DFT results

Formula  Space group  System  experiment  Functional  Result
rock-salt KCl  Fm-3m  -  linear thermal expansion coefficient 36.5 10⁻⁶/K (rocksalt), Grüneisen parameter 1.6 (298 K, thermal expansion), heat capacity 51.3 J/(mol K) (298 K), standard entropy 82.59 J/(mol K) (298.15 K)  PET-OMAD-S (machine-learned potential)  coefficient of linear expansion at room temperature averaged over the three principal axes 40.68 ppm/°C; average Grüneisen parameter at room temperature 1.654; Cp (300 K) 51.58 J/(mol K); 298.15 K entropy 84.30 J/(mol K)
RuRh  P-3m1  -  -  PET-OMAD-S (machine-learned potential)  298.15 K entropy 56.88 J/(mol K)
AgPb3SbTe5  #160  temperature: 600  -  self-consistent phonons (a learned potential corrected by r²SCAN+rVV10, on DFT's structure as the potential relaxed it when warm)  vibrational contribution to the free energy at 600 K by SCPH with an interatomic potential corrected to the r2SCAN level -280.3 meV atom⁻¹; SCPH phonon entropy Sph(600 K) from an ML potential with an r²SCAN correction 700 J/(mol K); lowest temperature of dynamical stability from SCPH with an r2SCAN-corrected MLIP 0.0 K
TiZr2N3 (titanium zirconium nitride)  #139  -  -  PET-OMAD-S (machine-learned potential)  lowest zone-center optical phonon frequency (negative if imaginary) 167.9 cm⁻¹; coefficient of linear expansion at room temperature averaged over the three principal axes 8.368 ppm/°C; average Grüneisen parameter at room temperature 2.052; Cp (300 K) 118.08 J/(mol K); 298.15 K entropy 111.90 J/(mol K)
AlB2-type vanadium diboride (VB2)  #191  -  linear thermal expansion coefficient 7.6 10⁻⁶/K (300 to 1300 K), heat capacity 46.98 J/(mol K) (AlB2 type), standard entropy 30.12 J/(mol K) (298.15 K)  DFT (PBEsol)  coefficient of linear expansion at room temperature averaged over the three principal axes 5.402 ppm/°C; average Grüneisen parameter at room temperature 1.470; Cp (300 K) 45.63 J/(mol K); 298.15 K entropy 30.78 J/(mol K)
Be2NbN3  Cc  -  -  r²SCAN, harmonic  vibrational zero-point energy at the r²SCAN level 95.9 meV atom⁻¹; lattice vibrational entropy (r2SCAN, T = 298 K) 71.4 J/(mol K)
YMg2B6  R-3m  -  -  PET-OMAD-S (machine-learned potential)  coefficient of linear expansion at room temperature averaged over the three principal axes 7.265 ppm/°C; average Grüneisen parameter at room temperature 1.244; Cp (300 K) 153.00 J/(mol K); 298.15 K entropy 117.45 J/(mol K)
rock-salt caesium chloride (CsCl)  -  -  CsCl (CsCl type, Pm-3m): linear thermal expansion coefficient 53 10⁻⁶/K (313 K); CsCl (Pm-3m): Grüneisen parameter 1.99 (298 K, thermodynamic Grüneisen parameter), heat capacity 12.6 cal/(mol K) (298 K), standard entropy 101.17 J/(mol K) (298 K)  DFT (PBE)  coefficient of linear expansion at room temperature averaged over the three principal axes 42.40 ppm/°C; average Grüneisen parameter at room temperature 1.688; Cp (300 K) 52.48 J/(mol K); 298.15 K entropy 108.28 J/(mol K)
intermetallic NiRh3Al4  #229  -  -  PET-OMAD-S (machine-learned potential)  coefficient of linear expansion at room temperature averaged over the three principal axes 10.50 ppm/°C; average Grüneisen parameter at room temperature 1.993; Cp (300 K) 182.32 J/(mol K); 298.15 K entropy 207.36 J/(mol K)
Li2ZnSi (lithium zinc silicide)  #216  element: Zn  -  PBEsol, harmonic, at constant volume  constant-volume heat capacity at 298 K (PBEsol, harmonic approximation) 86.0 J/(mol K)
Th2OsGe2 (thorium osmium germanide)  #12  -  -  PBEsol, quasi-harmonic to first order, at constant pressure  isobaric heat capacity Cp at room temperature (PBEsol) 124.5 J/(mol K)
Ta5NiH4 (tantalum nickel hydride)  #115  element: H  -  a learned potential, harmonic, at constant volume, on a structure that the potential relaxed and DFT didn't  harmonic phonon heat capacity at 298 K calculated with a machine-learned potential 151 J/(mol K)